DFT results

Calculations on FeCo₃Ni₄(112̄0) (R3m) (6.1 Å thick film) with r2SCAN yield a DOS near EF (about ±0.2 eV) of 0.875 states/eV per atom, a spin polarisation of the electronic states near the Fermi level of -66.87 % and a largest atomic spin magnetic moment of 3.258 μ_B.

Calculations on IrNi₅Zn₄ (P4/mmm) with TM yield a DOS near EF (about ±0.2 eV) of 0.625 states/eV per atom.

Calculations on Ti₇Te (Fm3̄m) (external pressure of 12 GPa) with PBEsol+SOC yield a DOS near EF (about ±0.2 eV) of 1.257 states/eV per atom.

Calculations on RhCu₅Ir₃ (Imm2) with EV93 yield a DOS near EF (about ±0.2 eV) of 1.094 states/eV per atom.

With HSE06, we obtain for FeAlGe (P4/nmm) (strained +6.75% in shear between [110] and [001]) a DOS near EF (about ±0.2 eV) of 0.301 states/eV per atom, an E_strain of 13.87 meV/atom and a shear stress τ of 4.707 GPa.

Calculations on CuZn3Te4 (P-43m) (-2% biaxial strain in the (110) plane) with r²SCAN+SOC yield a DOS near EF (about ±0.2 eV) of 0.451 states/eV per atom.

Calculations on Mn₃Pt (Pm3̄m) (+3% (110) biaxial strain) with AM05 yield a DOS near EF (about ±0.2 eV) of 1.339 states/eV per atom, an average Fermi velocity of 3.226 10⁵ m/s, a spin polarisation of the electronic states near the Fermi level of 15.54 %, a largest atomic spin magnetic moment of 0.651 μ_B, an E_strain of 40.33 meV/atom and an average in-plane normal stress (+ tensile, − compressive) of 17.58 GPa. As measured, Mn3Pt (Pm-3m) has an ordered moment of 3 μB (for Mn, give or take 0.3, at 77 K, by neutron diffraction, on a powder).

Calculations on SrCdSi (P63/mmc) (on the lattice of SrZnSi) with SCAN yield a DOS near EF (about ±0.2 eV) of 0.310 states/eV per atom.

With HISS, we obtain for inverse Heusler Fe₂CoSi (F4̄3m) (remark: doubtful: the run may have ended in a false, metastable or unconverged electronic or spin state) a DOS near EF (about ±0.2 eV) of 0.518 states/eV per atom, a spin polarisation of the electronic states near the Fermi level of -56.58 % and a largest atomic spin magnetic moment of 3.132 μ_B.

Calculations on Ca2Rh3As (R-3m) (+1% biaxial strain in the (0001) plane, other dimensions held) with HSE12s yield a DOS near EF (about ±0.2 eV) of 0.396 states/eV per atom, an E_strain of 2.985 meV/atom and an average in-plane normal stress (+ tensile, − compressive) of 2.622 GPa.

With AM05, we obtain for LaInGa (P3m1) a DOS near EF (about ±0.2 eV) of 0.539 states/eV per atom and an average Fermi velocity of 4.524 10⁵ m/s.

Calculations on Ta₂BeNb₃ (R3̄m) with OFR2 yield a DOS near EF (about ±0.2 eV) of 0.907 states/eV per atom.

With LDA, we obtain for 4H-Ag (P63/mmc) (-2% biaxial strain in the (0001) plane) a DOS near EF (about ±0.2 eV) of 0.265 states/eV per atom, an average Fermi velocity of 13.81 10⁵ m/s and an average in-plane normal stress (+ tensile, − compressive) of -4.811 GPa.

With HISS, we obtain for a thin (100)-oriented layer of WCo₃ (approximately 8 Å in thickness, {0001}-oriented in the parent hexagonal frame, copper in place of the outermost cobalt) a DOS near EF (about ±0.2 eV) of 0.311 states/eV per atom.

Calculations on Fe2AlB2 (Cmmm) with LDA yield a DOS near EF (about ±0.2 eV) of 0.603 states/eV per atom, a spin polarisation of the electronic states near the Fermi level of -14.49 % and a largest atomic spin magnetic moment of 1.161 μ_B. Experimentally, it has an ordered moment of 1.19 μB (powder, for Fe, 2 K, saturation magnetization per Fe atom).

Calculations on a 2D sheet of niobium disulfide (NbS₂) (+2% in-plane uniaxial strain perpendicular to the shortest lattice vector, other dimensions fixed) with WC yield a DOS near EF (about ±0.2 eV) of 0.635 states/eV per atom, an E_strain of 3.784 meV/atom and a uniaxial stress as force per unit width (positive for tension) of 1.830 N/m.

With PBEsol, we obtain for CoGaAl (P42/mmc) a DOS near EF (about ±0.2 eV) of 0.506 states/eV per atom.

With HSE06, we obtain for TiRhCu₂ (I4/mmm) a DOS near EF (about ±0.2 eV) of 0.297 states/eV per atom and an average Fermi velocity of 5.538 10⁵ m/s.

Calculations on Fe₃Cu₂ (P3̄m1) with LDA yield a DOS near EF (about ±0.2 eV) of 0.872 states/eV per atom, a spin polarisation of the electronic states near the Fermi level of -74.05 % and a largest atomic spin magnetic moment of 2.603 μ_B.

With SOGGA, we obtain for vanadium aluminum carbide MAX phase (P6₃/mmc) (uniaxially strained by -3% along [112̄0]) a DOS near EF (about ±0.2 eV) of 0.534 states/eV per atom, an E_strain of 11.66 meV/atom and a uniaxial stress σ (positive in tension) of -10.54 GPa.

Calculations on HgSnBi (I4mm) with mBEEF (remark: doubtful: it relaxed to a cell whose proportions differ from the given one's by over 8%) yield a DOS near EF (about ±0.2 eV) of 0.488 states/eV per atom and an average Fermi velocity of 9.979 10⁵ m/s.

Calculations on Sr₂Pd₃CuBi₄ (P4̄m2) (ε = -2.4% along [100], all other strain components zero) with optB86b-vdW yield a DOS near EF (about ±0.2 eV) of 0.444 states/eV per atom.

With sX-LDA, we obtain for Pt₂In (P6₃/mmc) (external pressure of 15 GPa) a DOS near EF (about ±0.2 eV) of 0.232 states/eV per atom.

Calculations on Ta₈W (I4/mmm) with MS-PBEl yield a DOS near EF (about ±0.2 eV) of 1.201 states/eV per atom.

Calculations on V₄Al₅(001) (I4/mmm) (7.1 Å thick film) with rev-vdW-DF2 yield a DOS near EF (about ±0.2 eV) of 0.810 states/eV per atom.

With HSE06, we obtain for Co₄Ni (Immm) (+2.4% (100) biaxial strain, out-of-plane dimension fixed) a DOS near EF (about ±0.2 eV) of 0.270 states/eV per atom, a spin polarisation of the electronic states near the Fermi level of -10.48 %, a largest atomic spin magnetic moment of 2.229 μ_B, an E_strain of -0.017 meV/atom and an average in-plane normal stress (+ tensile, − compressive) of 7.203 GPa.

With r²SCAN+SOC, we obtain for HfNb2Sb (Cmcm) a DOS near EF (about ±0.2 eV) of 0.619 states/eV per atom.

With r²SCAN-L, we obtain for Ti₂ZnN (P6₃/mmc) (strained +2.25% in shear between [0001] and [112̄0]) a DOS near EF (about ±0.2 eV) of 0.539 states/eV per atom.

Calculations on AuAgGa2 (Cmcm) (on the lattice of AuZnGa2) with PBEsol yield a DOS near EF (about ±0.2 eV) of 0.312 states/eV per atom.

With HISS, we obtain for Sc₂SbTe (P4/mmm) a DOS near EF (about ±0.2 eV) of 0.364 states/eV per atom and an average Fermi velocity of 6.952 10⁵ m/s.

Calculations on Pt₃AgCu₄ (Pmm2) (uniaxially strained by -2% along [010]) with r2SCAN yield a DOS near EF (about ±0.2 eV) of 0.448 states/eV per atom, an E_strain of 0.994 meV/atom and a uniaxial stress σ (positive in tension) of -1.231 GPa.

Calculations on AuGe₄ (Ccce) with HSE06 yield a DOS near EF (about ±0.2 eV) of 0.329 states/eV per atom.